DFT results

- Bi2InO4F (I-4m2): HSE06 calculated minimum direct energy gap 3.18 eV
- SrPo (Fm-3m): HSE06+D3 calculated minimum direct energy gap 2.59 eV, calculated SOC-corrected band gap 1.22 eV, theoretical density 6.55 g/cm³, decomposition energy ΔEd (compound minus competing phases) -366 meV per atom [expt.: density = 6.3 g/cm³ (halite type)]
- 1T-zirconium disulfide (P-3m1, no. 164): r²SCAN+rVV10 calculated minimum direct energy gap 1.80 eV
- Rb2CaCdP2 (Ibam): HSE06 calculated minimum direct energy gap 2.04 eV, calculated SOC-corrected band gap 1.76 eV
- PbTi₂O₅ (C2, no. 5): HSE06 calculated minimum direct energy gap 3.77 eV
- KVWO6 (Cc): r²SCAN calculated minimum direct energy gap 2.82 eV
- Y₂(CN₂)₃ (yttrium carbodiimide) (C2/m, no. 12): HSE06 calculated minimum direct energy gap 3.77 eV, calculated SOC-corrected band gap 3.56 eV
- ZrNiIrAl (F-43m, no. 216): HSE06 calculated minimum direct energy gap 1.28 eV
- Ba₃Pu₄O₁₂ (Im-3, no. 204): HSE06 calculated minimum direct energy gap 2.47 eV
- BaGaSb₃ (Cc, no. 9): HSE06 calculated minimum direct energy gap 1.21 eV, calculated SOC-corrected band gap 1.01 eV, calculated lowest direct energy gap with spin–orbit effects 1.01 eV
- β-LiAsSe₂: HSE06 calculated minimum direct energy gap 1.35 eV, calculated SOC-corrected band gap 1.22 eV [expt.: band gap = 1.11 eV (powder)]
- Zr2N2Te (Immm): HSE06 calculated minimum direct energy gap 1.28 eV, calculated SOC-corrected band gap 1.08 eV, calculated lowest direct energy gap with spin–orbit effects 1.20 eV